First-principles data

SevenNet-l3i5 (machine-learned potential) predicts that orthorhombic CsKPt3Se4 (Fmm2) has a formation energy of -0.7 eV/atom.
r²SCAN gives tetragonal Hf2TiZn5 (I4/mmm) a formation energy of -0.2 eV/atom.
PET-OMat-S (machine-learned potential) predicts that monoclinic CsAsH4 (C2) (remark: doubtful: it relaxed to a cell whose proportions differ from the given one's by over 8%) has a formation energy of 0.0 eV/atom.
r2SCAN+rVV10 gives BeS (P-3m1) a formation energy of -1.1 eV/atom. Experimentally, BeS (F-43m) has a formation enthalpy of -233 kJ/mol (298 K, thermochemical tables).